DFT results

In the lab, YGa2 (P6/mmm) shows a volume of 21.10 Å³/atom (diffraction). We ran PBEsol on YGa2 (P6/mmm) and found that its average volume per atom is 20.2 Å3/atom.

When triclinic NbReO5Cl2 (P1) is calculated with r²SCAN+rVV10, the average volume per atom is 20.3 Å3/atom.